Simulation summary

Calculations on tetragonal BaO2 (No. 139) (under uniaxial strain of -0.75% in the [001] direction) with DFT-r2SCAN yield a computed minimum direct band gap of 2.663 eV.
Calculations on LaRh2B2O (No. 139) ([110], [001] shear strain component = +4.5%) with DFT-PBEsol yield a lowest Γ-point phonon frequency excluding acoustic modes (imaginary reported as negative) of 114.0 cm⁻¹.
Calculations on Tl3Mn2CrTe6 (No. 12) with r2SCAN+rVV10 yield a Mn magnetic moment of 4.20 μ_B and a Cr magnetic moment of 3.30 μ_B.
With DFT (LDA), we obtain for Lu6Pb3O2 (No. 139) a formation energy per atom of -1.47 eV atom⁻¹.
With DFT-r2SCAN, we obtain for SrCa2Ir (Cmcm) a stiffness coefficient c44 of 16.5 GPa, a stiffness coefficient c55 of 28.2 GPa and a stiffness coefficient c66 of 23.2 GPa.
With r2SCAN+rVV10, we obtain for RbLuSe2 (R-3m) a F_vib(50 K) of 20 meV per atom, a F_vib(100 K) of 14 meV per atom, a F_vib(200 K) of -12 meV per atom, a F_vib(298 K) of -51 meV per atom, a F_vib(600 K) of -212 meV per atom and a F_vib(1000 K) of -486 meV per atom.
Calculations on ZnTa2O6 (No. 44) with DFT-r2SCAN yield an average second-order on-site IFC of Zn atoms of 135 N/m, an average second-order on-site IFC of Ta atoms of 479 N/m and an average second-order on-site IFC of O atoms of 229 N/m.
With r2SCAN with HSE06 band edges, we obtain for nitrogen incorporated on the oxygen sublattice in beta-BiNbO4 (on the 2i (0.42, 0.45, 0.23) site) a photoluminescence linewidth at 300 K for recombination of a conduction-band electron with the defect in charge state 0 of 0.58 eV.
With HSE06+SOC, we obtain for electrons in Dion–Jacobson RbSr2Nb3O10 a peak τ-scaled power factor σS²/τ at 300 K of 3.9 ×10¹⁰ W/(m K² s), a peak τ-scaled power factor σS²/τ at 600 K of 7.6 ×10¹⁰ W/(m K² s) and a peak τ-scaled power factor σS²/τ at 900 K of 11 ×10¹⁰ W/(m K² s).
Calculations on HfSn on amorphous Al2O3 with DFT-r2SCAN (remark: a learned potential made the glass) yield a work function Φ of the detached electrode of 4.102 eV and a work of separation with slabs frozen at the interface geometry of 1.184 J m⁻².
Calculations on the (010) surface of Cs2Se (Fdd2) (9.6 Å film) with PET-OMAD-S (machine-learned potential) yield a surface energy σ of 0.07 J m⁻².
Calculations on Rb2CaCd2Te4 (No. 12) with DFT-r2SCAN yield a mass density of 4.748 g/cm3, an average nearest-neighbour interatomic distance of 3.064 Å, a lattice constant a of 17.35 Å, a b lattice parameter of 4.609 Å, a lattice parameter c of 8.754 Å and an angle β between the conventional lattice vectors a and c of 109.0 deg.
With rVV10, we obtain for α-PbO (under uniaxial strain of +0.8% in the [100] direction) a lowest Γ-point phonon frequency excluding acoustic modes (imaginary reported as negative) of 81.11 cm⁻¹.
With r2SCAN+rVV10, we obtain for Al5Sb3Te3 (Pmm2) a CBM effective mass of 0.41 m₀.
Calculations on CaPd2Si (No. 62) with DFT-r2SCAN yield a B_0 of 110 GPa.
Calculations on MgBi2 (Cmcm) with r2SCAN+rVV10 yield a bismuth 6s density of states at the Fermi energy per eV per bismuth atom of 0.018 and a bismuth 6p density of states at the Fermi energy per eV per bismuth atom of 0.52.
With DFT-r2SCAN, we obtain for K2NiF4-type Ba2ZrO4 (under uniaxial strain of +3% in the [001] direction) an atomic volume of 17.2 Å³/atom. Experiment gives unstrained Ba2ZrO4 (I4/mmm) a volume of 17.16 Å³/atom (diffraction).
With r2SCAN with HSE06 band edges, we obtain for selenium incorporated on the phosphorus sublattice in α-ZnP2 (Wyckoff position 8b at (0.01, 0.02, 0.37)) an unpaired electron count at charge +1 of 0.00, an unpaired electron count at charge 0 of 1 and an unpaired electron count at charge -1 of 0.00.
Calculations on AuBiAs2 (C2/m) with DFT-r2SCAN yield a 5d orbital population per Au atom (occupied states) of 9.6, an Au 5d-band center vs. E_F (occupied states) of -4.88 eV, a 6s orbital population per Bi atom (occupied states) of 1.9, a Bi 6s-band center vs. E_F (occupied states) of -11.02 eV, a 6p orbital population per Bi atom (occupied states) of 3.1 and a Bi 6p-band center vs. E_F (occupied states) of -3.24 eV.
Calculations on hcp Re with DFT-r2SCAN yield a plasma frequency of 7.7 eV, a v_F,rms of 0.69 ×10⁶ m/s, an ω_log of 14 meV, a root-mean-square phonon energy ħω_2 weighted by electron–phonon coupling of 16 meV, a λ⟨ω²⟩ of 200 meV² and a phonon energy at 50% of the integrated e-ph coupling strength λ of 14 meV.
With r2SCAN+U, we obtain for KCuO2 (No. 63) a mean surface energy of the equilibrium morphology of 0.37 J m⁻², a dominant facet family's share of the equilibrium crystal shape (ECS) area of 68 %, a flatness of the minimum-surface-energy crystal shape of 1.71, an equilibrium crystal shape (ECS) elongation of 3.57, a particle sphericity from the Wulff construction of 0.69 and a ΔE_f (5 nm particle) of -1.074 eV atom⁻¹.
With DFT-r2SCAN, we obtain for Ag3Sb4F24 (No. 220) a density of states at the Fermi energy of 0.38 per eV per atom.
Calculations on Ni8CuAg (No. 83) with DFT-PBEsol yield an atomic volume of 11.1 Å³/atom.
Calculations on NaSr2SbBr8 (No. 10) with r2SCAN+rVV10 yield an atomic volume of 34.4 Å³/atom.